r2SCAN+rVV10 shifted to the HSE06 gap predicts that LaHoH2I4 (space group P-6m2, No. 187) has a long-wavelength refractive index of 2.26, a clamped-ion dielectric permittivity ε(∞) of 5.09, a refractive index at a wavelength of 589 nm of 2.35, a double refraction at long wavelengths of 0.018, a 589 nm birefringence of 0.027 and an Abbe number Vd of 18.
r2SCAN shifted to the HSE06 gap gives β-Li3PO4 (space group Pmn21) a long-wavelength refractive index of 1.56, a clamped-ion dielectric permittivity ε(∞) of 2.43, a refractive index at a wavelength of 589 nm of 1.57, a double refraction at long wavelengths of 0.003, a 589 nm birefringence of 0.003 and an Abbe number Vd of 87. In experiments on Li3PO4 (Pmn21), the refractive index is 1.566 (at 589 nm, greatest principal value, optical mineralogy).
r2SCAN shifted to the HSE06 gap gives KCu(CO3)2 (space group R-3, No. 148) a long-wavelength refractive index of 2.21, a clamped-ion dielectric permittivity ε(∞) of 4.89, a refractive index at a wavelength of 589 nm of 4.18, a double refraction at long wavelengths of 0.595, a 589 nm birefringence of 2.143 and a lowest photon energy with direct absorption coefficient α_dir ≥ 1 μm⁻¹ of 2.10 eV.
r2SCAN shifted to the HSE06 gap predicts that Na2ZnGaF8 (space group Cmmm, No. 65) has a long-wavelength refractive index of 1.66, a clamped-ion dielectric permittivity ε(∞) of 2.75, a refractive index at a wavelength of 589 nm of 1.83, a double refraction at long wavelengths of 0.197, a 589 nm birefringence of 0.559 and a lowest photon energy with direct absorption coefficient α_dir ≥ 1 μm⁻¹ of 1.72 eV.
r2SCAN+rVV10 shifted to the HSE06 gap predicts that PrSBr (space group P21/c, No. 14) has a long-wavelength refractive index of 2.23, a clamped-ion dielectric permittivity ε(∞) of 4.98, a refractive index at a wavelength of 589 nm of 2.33, a double refraction at long wavelengths of 0.127, a 589 nm birefringence of 0.157 and an Abbe number Vd of 17.
r2SCAN shifted to the HSE06 gap with spin–orbit coupling gives Cs2HgPb (space group Cmcm, No. 63) a long-wavelength refractive index of 3.43, a clamped-ion dielectric permittivity ε(∞) of 11.8, a refractive index at a wavelength of 589 nm of 2.69, a double refraction at long wavelengths of 0.889, a 589 nm birefringence of 0.743 and a lowest photon energy with direct absorption coefficient α_dir ≥ 1 μm⁻¹ of 0.85 eV.
r2SCAN shifted to the HSE06 gap with spin–orbit coupling predicts that Ag2PbGeS4 (space group Ama2, No. 40) has a long-wavelength refractive index of 2.77, a clamped-ion dielectric permittivity ε(∞) of 7.67, a refractive index at a wavelength of 589 nm of 3.17, a double refraction at long wavelengths of 0.066, a 589 nm birefringence of 0.156 and a lowest photon energy with direct absorption coefficient α_dir ≥ 1 μm⁻¹ of 2.00 eV.
r2SCAN shifted to the HSE06 gap with spin–orbit coupling gives potassium astatide (space group Fm-3m, No. 225) a long-wavelength refractive index of 1.85, a clamped-ion dielectric permittivity ε(∞) of 3.41, a refractive index at a wavelength of 589 nm of 1.92, an Abbe number Vd of 14, a lowest photon energy with direct absorption coefficient α_dir ≥ 1 μm⁻¹ of 3.10 eV and a calculated onset energy in excess of the band gap Eg of 0.02 eV.
r2SCAN shifted to the HSE06 gap predicts that Na2CdSiO4 (space group I-4, No. 82) has a long-wavelength refractive index of 1.64, a clamped-ion dielectric permittivity ε(∞) of 2.68, a refractive index at a wavelength of 589 nm of 1.66, a double refraction at long wavelengths of 0.019, a 589 nm birefringence of 0.021 and an Abbe number Vd of 38.
r2SCAN+rVV10 shifted to the HSE06 gap gives Cs2PtI4Br2 (space group I4/mmm, No. 139) a long-wavelength refractive index of 2.30, a clamped-ion dielectric permittivity ε(∞) of 5.31, a refractive index at a wavelength of 589 nm of 2.86, a double refraction at long wavelengths of 0.237, a 589 nm birefringence of 0.625 and a lowest photon energy with direct absorption coefficient α_dir ≥ 1 μm⁻¹ of 1.87 eV.
r2SCAN+U shifted to the HSE06 gap predicts that Ba2FeO3F (space group P4/nmm, No. 129) has a long-wavelength refractive index of 1.96, a clamped-ion dielectric permittivity ε(∞) of 3.83, a refractive index at a wavelength of 589 nm of 2.01, a double refraction at long wavelengths of 0.044, a 589 nm birefringence of 0.061 and an Abbe number Vd of 22.
r2SCAN shifted to the HSE06 gap with spin–orbit coupling predicts that PbBiIO6 (space group P312, No. 149) has a long-wavelength refractive index of 2.21, a clamped-ion dielectric permittivity ε(∞) of 4.89, a refractive index at a wavelength of 589 nm of 2.33, a double refraction at long wavelengths of 0.155, a 589 nm birefringence of 0.184 and an Abbe number Vd of 12.
r2SCAN shifted to the HSE06 gap gives LiZrPdGa (space group F-43m) a long-wavelength refractive index of 4.29, a clamped-ion dielectric permittivity ε(∞) of 18.4, a refractive index at a wavelength of 589 nm of 4.92, a lowest photon energy with direct absorption coefficient α_dir ≥ 1 μm⁻¹ of 1.63 eV, a calculated onset energy in excess of the band gap Eg of 0.51 eV and a lowest photon energy with direct absorption coefficient α_dir ≥ 10 μm⁻¹ of 1.80 eV.
r2SCAN shifted to the HSE06 gap predicts that TlY(SeO4)2 (space group C2/m, No. 12) has a long-wavelength refractive index of 1.71, a clamped-ion dielectric permittivity ε(∞) of 2.92, a refractive index at a wavelength of 589 nm of 1.73, a double refraction at long wavelengths of 0.039, a 589 nm birefringence of 0.041 and an Abbe number Vd of 42.
r2SCAN+rVV10 shifted to the HSE06 gap predicts that NaTlCeS3 (space group P21/m, No. 11) has a long-wavelength refractive index of 2.70, a clamped-ion dielectric permittivity ε(∞) of 7.28, a refractive index at a wavelength of 589 nm of 3.08, a double refraction at long wavelengths of 0.156, a 589 nm birefringence of 0.271 and a lowest photon energy with direct absorption coefficient α_dir ≥ 1 μm⁻¹ of 1.62 eV.
r2SCAN shifted to the HSE06 gap predicts that Sr2AmSbO6 (space group P21/c, No. 14) has a long-wavelength refractive index of 1.91, a clamped-ion dielectric permittivity ε(∞) of 3.66, a refractive index at a wavelength of 589 nm of 1.97, a double refraction at long wavelengths of 0.019, a 589 nm birefringence of 0.026 and an Abbe number Vd of 17.
r2SCAN shifted to the HSE06 gap predicts that Ca(OH)F (space group Pmn21, No. 31) has a long-wavelength refractive index of 1.51, a clamped-ion dielectric permittivity ε(∞) of 2.28, a refractive index at a wavelength of 589 nm of 1.52, a double refraction at long wavelengths of 0.005, a 589 nm birefringence of 0.007 and an Abbe number Vd of 75.
r2SCAN+rVV10 shifted to the HSE06 gap gives Tl2UCl5F (space group Cm, No. 8) a long-wavelength refractive index of 1.84, a clamped-ion dielectric permittivity ε(∞) of 3.39, a refractive index at a wavelength of 589 nm of 1.87, a double refraction at long wavelengths of 0.018, a 589 nm birefringence of 0.018 and an Abbe number Vd of 36.
r2SCAN+rVV10 shifted to the HSE06 gap gives C18H20CdN6O8 (space group P-1, No. 2) a long-wavelength refractive index of 1.81, a clamped-ion dielectric permittivity ε(∞) of 3.27, a refractive index at a wavelength of 589 nm of 1.86, a double refraction at long wavelengths of 0.478, a 589 nm birefringence of 0.560 and an Abbe number Vd of 19.
r2SCAN+U shifted to the HSE06 gap gives CdNiGe2O6 (space group C2/c) a long-wavelength refractive index of 1.89, a clamped-ion dielectric permittivity ε(∞) of 3.58, a refractive index at a wavelength of 589 nm of 1.93, a double refraction at long wavelengths of 0.033, a 589 nm birefringence of 0.034 and an Abbe number Vd of 34.
r2SCAN+U shifted to the HSE06 gap predicts that EuCrGeO5 (space group Pbam, No. 55) has a long-wavelength refractive index of 2.35, a clamped-ion dielectric permittivity ε(∞) of 5.53, a double refraction at long wavelengths of 0.473, a 589 nm birefringence of 1.926, a lowest photon energy with direct absorption coefficient α_dir ≥ 1 μm⁻¹ of 1.81 eV and a calculated onset energy in excess of the band gap Eg of 0.01 eV.
r2SCAN+rVV10 shifted to the HSE06 gap predicts that Tl6IBr5 (space group C2/m, No. 12) has a long-wavelength refractive index of 2.24, a clamped-ion dielectric permittivity ε(∞) of 5.04, a refractive index at a wavelength of 589 nm of 2.39, a double refraction at long wavelengths of 0.011, a 589 nm birefringence of 0.013 and a lowest photon energy with direct absorption coefficient α_dir ≥ 1 μm⁻¹ of 2.71 eV.
r2SCAN+rVV10 shifted to the HSE06 gap gives Mg3Hg2Se5 (space group I-4m2, No. 119) a long-wavelength refractive index of 2.48, a clamped-ion dielectric permittivity ε(∞) of 6.16, a refractive index at a wavelength of 589 nm of 2.67, a double refraction at long wavelengths of 0.034, a 589 nm birefringence of 0.128 and a lowest photon energy with direct absorption coefficient α_dir ≥ 1 μm⁻¹ of 1.47 eV.
r2SCAN+rVV10 shifted to the HSE06 gap predicts that bismuth telluride (space group C2/m, No. 12) has a long-wavelength refractive index of 4.88, a clamped-ion dielectric permittivity ε(∞) of 23.8, a refractive index at a wavelength of 589 nm of 5.69, a double refraction at long wavelengths of 0.461, a 589 nm birefringence of 3.371 and a lowest photon energy with direct absorption coefficient α_dir ≥ 1 μm⁻¹ of 0.89 eV. In experiments on Bi2Te3 (R-3m), the refractive index is 9 (at 15000 nm) and the electronic permittivity is 85 (in the basal plane).
r2SCAN+rVV10 shifted to the HSE06 gap predicts that CsRbIn2Br8 (space group I-4, No. 82) has a long-wavelength refractive index of 1.76, a clamped-ion dielectric permittivity ε(∞) of 3.08, a refractive index at a wavelength of 589 nm of 1.80, a double refraction at long wavelengths of 0.010, a 589 nm birefringence of 0.012 and an Abbe number Vd of 26.
r2SCAN shifted to the HSE06 gap gives LiBiCu2O4 (space group P4/nmm) a long-wavelength refractive index of 2.28, a clamped-ion dielectric permittivity ε(∞) of 5.20, a refractive index at a wavelength of 589 nm of 2.41, a double refraction at long wavelengths of 0.261, a 589 nm birefringence of 0.349 and an Abbe number Vd of 11.
r2SCAN+U shifted to the HSE06 gap gives BaMn2O4 (space group P21/m, No. 11) a long-wavelength refractive index of 2.03, a clamped-ion dielectric permittivity ε(∞) of 4.13, a refractive index at a wavelength of 589 nm of 2.09, a double refraction at long wavelengths of 0.254, a 589 nm birefringence of 0.286 and an Abbe number Vd of 24.
r2SCAN+U shifted to the HSE06 gap predicts that In2VO5 (space group Pna21, No. 33) has a long-wavelength refractive index of 2.18, a clamped-ion dielectric permittivity ε(∞) of 4.75, a refractive index at a wavelength of 589 nm of 2.29, a double refraction at long wavelengths of 0.184, a 589 nm birefringence of 0.267 and a lowest photon energy with direct absorption coefficient α_dir ≥ 1 μm⁻¹ of 2.62 eV.
r2SCAN+rVV10 shifted to the HSE06 gap gives C18H18ClNO (space group P-1, No. 2) a long-wavelength refractive index of 1.79, a clamped-ion dielectric permittivity ε(∞) of 3.21, a refractive index at a wavelength of 589 nm of 1.85, a double refraction at long wavelengths of 0.255, a 589 nm birefringence of 0.318 and an Abbe number Vd of 18.
r2SCAN+rVV10 shifted to the HSE06 gap gives C26H26Br2O2P2 (space group P-1, No. 2) a long-wavelength refractive index of 1.78, a clamped-ion dielectric permittivity ε(∞) of 3.18, a refractive index at a wavelength of 589 nm of 1.83, a double refraction at long wavelengths of 0.216, a 589 nm birefringence of 0.238 and an Abbe number Vd of 25.
r2SCAN shifted to the HSE06 gap gives Rb2LaReN4 (space group I-4, No. 82) a long-wavelength refractive index of 2.25, a clamped-ion dielectric permittivity ε(∞) of 5.04, a refractive index at a wavelength of 589 nm of 2.40, a double refraction at long wavelengths of 0.057, a 589 nm birefringence of 0.075 and an Abbe number Vd of 9.7.
r2SCAN+rVV10 shifted to the HSE06 gap gives C14H8Se2 (space group P21/c, No. 14) a long-wavelength refractive index of 2.05, a clamped-ion dielectric permittivity ε(∞) of 4.22, a refractive index at a wavelength of 589 nm of 2.19, a double refraction at long wavelengths of 0.584, a 589 nm birefringence of 0.734 and an Abbe number Vd of 8.6.